Formula & Symmetry & Case & measured & Theory & Result \\
\hline
cubic RuNi3Al4 & Im-3m & - & - & PET-OMat-S (machine-learned potential) & lowest optical phonon at the zone centre (negative if imaginary) 111.9 cm⁻¹ \\
delafossite AgAlO2 & R-3m & applied [0001]–[11-20] shear of +3% & - & SG4 & lowest optical phonon at the zone centre (negative if imaginary) 95.47 cm⁻¹; mean electronic relative permittivity 5.986; long-wavelength refractive index (mean over directions) 2.446 \\
2H-MoTe2 & P6_3/mmc & - & thermal conductivity = 2.5 W/(m K) (single crystal, along c, 300 K, TDTR), thermal conductivity = 19 W/(m K) (single crystal, in the basal plane, 300 K, beam-offset TDTR) & r²SCAN+rVV10 & lowest optical phonon at the zone centre (negative if imaginary) 23.61 cm⁻¹; mean lattice thermal conductivity at 300 K 18.27 W/(m K); lattice thermal conductivity across the c axis at 300 K 26.19 W/(m K); lattice thermal conductivity along the c axis at 300 K 2.432 W/(m K); mean lattice thermal conductivity at 300 K with a single isotope of each element 19.55 W/(m K) \\
trigonal MgZn5Te6 & P3m1 & - & - & PET-OMAD-S (machine-learned potential) & lowest optical phonon at the zone centre (negative if imaginary) 23.44 cm⁻¹ \\
tetragonal Ti8In & I4/mmm & - & - & HSE06 hybrid DFT & lowest optical phonon at the zone centre (negative if imaginary) 104.4 cm⁻¹ \\
cubic ordered Zr0.75Ti0.25O2 & P-43m & - & - & MACE-MPA-0 (machine-learned potential) & lowest optical phonon at the zone centre (negative if imaginary) 112.5 cm⁻¹ \\
hexagonal Ni2Ge & P6_3/mmc & (0001) plane strained biaxially by -1% & - & DFT-LDA & lowest optical phonon at the zone centre (negative if imaginary) 102.5 cm⁻¹ \\
KGaSi & P63/mmc & - & - & DFT-LDA & lowest optical phonon at the zone centre (negative if imaginary) 52.50 cm⁻¹ \\
trigonal Ti4MoS5Se5 & P3m1 & - & - & rVV10 & lowest optical phonon at the zone centre (negative if imaginary) 17.21 cm⁻¹ \\
Y2Rh3Al & R-3m & - & - & DFT (PBEsol) & lowest optical phonon at the zone centre (negative if imaginary) 74.59 cm⁻¹; resistivity from phonons at 300 K (in the basal plane) 28.99 μΩ cm; resistivity from phonons at 300 K (along c) 11.68 μΩ cm; electron-phonon coupling constant λ 0.283; electrons' mean free path at 300 K 8.384 nm \\
orthorhombic AgAuCuTaTe4 & P222 & - & - & HSE06 hybrid DFT & lowest optical phonon at the zone centre (negative if imaginary) 38.90 cm⁻¹ \\
TiCr5 & C2/m & -2.4% biaxial strain in the (010) plane & - & MACE-MPA-0 (machine-learned potential) & lowest optical phonon at the zone centre (negative if imaginary) 182.7 cm⁻¹ \\
tetragonal BeCN2 & I-4m2 & - & - & r2SCAN meta-GGA & lowest optical phonon at the zone centre (negative if imaginary) 368.4 cm⁻¹; mean electronic relative permittivity 3.493; long-wavelength refractive index (mean over directions) 1.869; birefringence (extraordinary less ordinary index) 0.649 \\
orthorhombic Sc2HfO2 & Immm & lattice parameters set to Sc2HfN2 values & - & HSE06 hybrid DFT & lowest optical phonon at the zone centre (negative if imaginary) 107.7 cm⁻¹ \\
Ta2SiC & P63/mmc & - & - & PET-OMAD-S (machine-learned potential) & lowest optical phonon at the zone centre (negative if imaginary) 79.38 cm⁻¹ \\
monoclinic ordered InP0.5Sb0.5 & Cm & - & - & DFT (PBEsol) & lowest optical phonon at the zone centre (negative if imaginary) 33.56 cm⁻¹ \\
tetragonal BeZnS2 & P-4m2 & at 3 gigapascals & - & DFT (PBEsol) & lowest optical phonon at the zone centre (negative if imaginary) 142.3 cm⁻¹; mean lattice thermal conductivity at 300 K 34.15 W/(m K); lattice thermal conductivity across the c axis at 300 K 38.26 W/(m K); lattice thermal conductivity along the c axis at 300 K 25.94 W/(m K); mean lattice thermal conductivity at 300 K with a single isotope of each element 38.20 W/(m K) \\
CdMoF6 & R-3 & - & - & DFT (PBEsol) & lowest optical phonon at the zone centre (negative if imaginary) 86.46 cm⁻¹ \\
monoclinic NaHS & P2_1/m & - & - & DFT (PBEsol) & lowest optical phonon at the zone centre (negative if imaginary) 75.02 cm⁻¹; mean electronic relative permittivity 3.502; long-wavelength refractive index (mean over directions) 1.871 \\
PtTi2S3Se3 & P3m1 & on the lattice of PtZr2S3Se3 & - & r²SCAN+rVV10 & lowest optical phonon at the zone centre (negative if imaginary) 18.88 cm⁻¹ \\
orthorhombic CoRh & Amm2 & - & - & DFT (PBEsol) & lowest optical phonon at the zone centre (negative if imaginary) 154.9 cm⁻¹ \\
tetragonal Pt2Si & - & - & - & DFT (PBEsol) & lowest optical phonon at the zone centre (negative if imaginary) 44.96 cm⁻¹ \\
orthorhombic Ba2In2O5 & Ima2 & - & - & MACE-MPA-0 (machine-learned potential) & lowest optical phonon at the zone centre (negative if imaginary) 75.04 cm⁻¹ \\
CuIn4Sb4S & R3m & - & - & r2SCAN meta-GGA & lowest optical phonon at the zone centre (negative if imaginary) -98.86 cm⁻¹ \\
monoclinic ordered Sc0.5Ga0.5N & Cm & +2% [010] uniaxial strain, lateral dimensions fixed & - & PET-OMAD-S (machine-learned potential) & lowest optical phonon at the zone centre (negative if imaginary) 131.8 cm⁻¹ \\
hexagonal KInSi & P-6m2 & - & - & r2SCAN meta-GGA & lowest optical phonon at the zone centre (negative if imaginary) 82.29 cm⁻¹ \\
rhombohedral Fe2Co2Al & R-3m & - & - & EAM (force field) & lowest optical phonon at the zone centre (negative if imaginary) 172.2 cm⁻¹ \\
trigonal Ga3Al2BAs6 & P3m1 & (0001) plane strained biaxially by +0.8% & - & PET-OMAD-S (machine-learned potential) & lowest optical phonon at the zone centre (negative if imaginary) 38.88 cm⁻¹ \\
tetragonal Ba2MnZn2As2O2 & I4/mmm & (001) plane strained biaxially by -0.5% & - & PET-OMat-S (machine-learned potential) & lowest optical phonon at the zone centre (negative if imaginary) 51.30 cm⁻¹ \\
rhombohedral HfSiCSn & R3m & - & - & PET-OMat-S (machine-learned potential) & lowest optical phonon at the zone centre (negative if imaginary) 54.43 cm⁻¹ \\
orthorhombic CBrN & Pmmn & at 4 gigapascals & - & DFT-LDA & lowest optical phonon at the zone centre (negative if imaginary) 97.72 cm⁻¹ \\
Cd3HgSe2Te2 & P3m1 & - & - & PET-OMat-S (machine-learned potential) & lowest optical phonon at the zone centre (negative if imaginary) 21.21 cm⁻¹; mean lattice thermal conductivity at 300 K 1.191 W/(m K); lattice thermal conductivity across the c axis at 300 K 1.281 W/(m K); lattice thermal conductivity along the c axis at 300 K 1.010 W/(m K); mean lattice thermal conductivity at 300 K with a single isotope of each element 1.198 W/(m K) \\